Simulation summary

According to HSE06+BSE, pentafluorophosphorane (space group P6_3/mmc, hexagonal) has an exciton binding energy (lowest direct state) of 3.842 eV, a photon energy of the first optically allowed exciton resonance of 7.092 eV and a n(589 nm) with excitonic effects of 1.381.
At the HSE06+BSE level, oxovanadium(V) phosphate (space group P4/nmm, tetragonal) shows an exciton binding energy (lowest direct state) of 0.992 eV.
At the HSE06+BSE level, cadmium lead fluoride (CdPbF6) (space group R-3, rhombohedral) shows an exciton binding energy (lowest direct state) of 1.322 eV, a photon energy of the first optically allowed exciton resonance of 3.471 eV and a n(589 nm) with excitonic effects of 1.699.
At the HSE06+BSE level, mercuric molybdate (space group C2/c, monoclinic) (+1.2% biaxial strain in the (100) plane) shows an exciton binding energy (lowest direct state) of 0.671 eV, a photon energy of the first optically allowed exciton resonance of 3.420 eV and a n(589 nm) with excitonic effects of 2.362.
At the HSE06+BSE level, barium strontium niobium oxide (Ba3SrNb2O9) (space group P-3m1, trigonal) (+6.75% shear strain between [0001] and [11-20]) shows an exciton binding energy (lowest direct state) of 0.648 eV, a photon energy of the first optically allowed exciton resonance of 3.857 eV and a n(589 nm) with excitonic effects of 2.202.
According to HSE06+BSE, anatase titanium(IV) oxide has an exciton binding energy (lowest direct state) of 0.332 eV, a photon energy of the first optically allowed exciton resonance of 3.681 eV and a n(589 nm) with excitonic effects of 2.544. Experimentally, it has a refractive index of 2.55 (anatase, visible). Experimentally, TiO2 (I41/amd) has an exciton binding of 0.18 eV (for the direct exciton, relative to the direct gap, at 20 K, by photoemission and ellipsometry, on an n-doped single crystal).
At the HSE06+BSE level, rutile-type zirconium(IV) oxide (at 2 GPa) shows an exciton binding energy (lowest direct state) of 0.394 eV and a n(589 nm) with excitonic effects of 2.270. In experiments on ZrO2 (phase not stated) at ambient pressure, the refractive index is 2.2 (mean index).
According to HSE06+BSE, TiSi3O8 (space group P2/m, monoclinic) has an exciton binding energy (lowest direct state) of 0.527 eV.